rock-salt TiC (Fm-3m): calculated and measured properties

### Volume
| source | value | notes |
|---|---|---|
| experiment | 10.13 Å³/atom | diffraction |
| optB88-vdW | 10.18 Å³/atom | calculated |
| PET-OMat (a learned potential that was trained on PBE), at its own relaxed structure and not DFT's | 10.2 Å³/atom | calculated |
| optB86b-vdW | 10.07 Å³/atom | calculated |
| PET-MAD-S 1.6 (machine-learned potential) | 10.25 Å³/atom | calculated |
| r2SCAN | 10.13 Å³/atom | calculated |
| r2SCAN+D3 | 10 Å³/atom | calculated |
| PBE0 | 9.96 Å³/atom | calculated |
| rev-vdW-DF2 | 10.07 Å³/atom | calculated |
| PBE+D3 | 9.88 Å³/atom | calculated |
| LDA | 9.681 Å³/atom | calculated |
| MEAM (force field) | 10.79 Å³/atom | calculated |
| PBE | 10.18 Å³/atom | calculated |
| PBEsol, at 300 K with vibrations, on the crystal relaxed again in that | 9.99 Å³/atom | calculated |
| HSE06 | 9.973 Å³/atom | calculated |

### C12
| source | value | notes |
|---|---|---|
| experiment | 113 GPa | - |
| experiment | 110 GPa | single crystal |
| PBE0 | 137 GPa | calculated |
| BLYP | 118.4 GPa | calculated |
| optB86b-vdW | 119 GPa | calculated |
| PET-OMat-S (machine-learned potential) | 120.5 GPa | calculated |
| r2SCAN | 129 GPa | calculated |
| r2SCAN+D4 | 130 GPa | calculated |
| PBE | 121 GPa | calculated |
| r2SCAN+D3 | 129 GPa | calculated |
| r2SCANh | 136 GPa | calculated |
| LDA | 129.7 GPa | calculated |
| vdW-DF-cx | 119 GPa | calculated |
| WC | 124.8 GPa | calculated |
| AM05 | 122.1 GPa | calculated |
| PBEsol | 123.2 GPa | calculated |

### Superconducting temperature
| source | value | notes |
|---|---|---|
| experiment | 1.1 K | rock salt |
| experiment | 1.15 K | - |
| isotropic Eliashberg theory in PBEsol | 0 K | calculated |
| anisotropic Eliashberg theory in PBEsol | 0 K | calculated |
| anisotropic Eliashberg theory in r2SCAN | 0 K | calculated |
| isotropic Eliashberg theory in r2SCAN | 0 K | calculated |
| r2SCAN | 0 K | calculated |

### Formation energy
| source | value | notes |
|---|---|---|
| experiment | -183.8 kJ/mol, or -0.9525 eV/atom | formation enthalpy, face-centred cubic, 298 K |
| experiment | -184.1 kJ/mol, or -0.954 eV/atom | formation enthalpy, 298.15 K, oxygen bomb calorimetry |
| experiment | -184.5 kJ/mol, or -0.9561 eV/atom | formation enthalpy, 298 K |
| vdW-DF2 | -0.774 eV/atom | calculated |
| LDA | -0.934 eV/atom | calculated |
| r2SCAN | -0.98 eV/atom | calculated |
| BLYP | -0.965 eV/atom | calculated |
| optB88-vdW | -0.976 eV/atom | calculated |
| OFR2 | -1.026 eV/atom | calculated |
| PBEsol | -0.909 eV/atom | calculated |
| PET-OMATPES (a learned potential that was trained on r2SCAN), at its own relaxed structure and not DFT's | -0.979 eV/atom | calculated |
| revPBE+D3 | -0.931 eV/atom | calculated |
| HSE06 | -0.977 eV/atom | calculated |
| r2SCAN+D4 | -1.012 eV/atom | calculated |
| the RPA on formation and cohesion (on PBE's orbitals) | -0.92 eV/atom | calculated |
| MACE-MPA-0 (machine-learned potential) | -0.879 eV/atom | calculated |
| PBE | -0.89 eV/atom | calculated |

### C44
| source | value | notes |
|---|---|---|
| experiment | 178 GPa | halite, single crystal |
| experiment | 175 GPa | cubic, single crystal, 298 K |
| experiment | 180.9 GPa | single crystal, 298 K |
| experiment | 177 GPa | single crystal |
| MEAM (force field) | 128.3 GPa | calculated |
| PBE0 | 210 GPa | calculated |
| PET-OMat-S (machine-learned potential) | 149 GPa | calculated |
| r2SCAN+D3 | 191 GPa | calculated |
| HSE06 | 205 GPa | calculated |
| PBE+D3 | 175 GPa | calculated |
| LDA | 178.5 GPa | calculated |
| PBEsol | 174 GPa | calculated |
| revPBE+D3 | 177 GPa | calculated |
| PBE+SOC | 168.2 GPa | calculated |
| PBE | 169.2 GPa | calculated |
| HSEsol | 208 GPa | calculated |
| OFR2 | 179 GPa | calculated |
| vdW-DF2 | 163 GPa | calculated |

### Melting point
| source | value | notes |
|---|---|---|
| experiment | 3147 °C, or 3420 K | - |
| experiment | 3160 °C, or 3433 K | fcc |
| experiment | 3340 K | face-centered cubic, congruent, maximum, at about 44 at.% C |
| experiment | 3017 °C, or 3290 K | NaCl type |
| r2SCAN | 3187 K | calculated |
| PBEsol | 3030 K | calculated |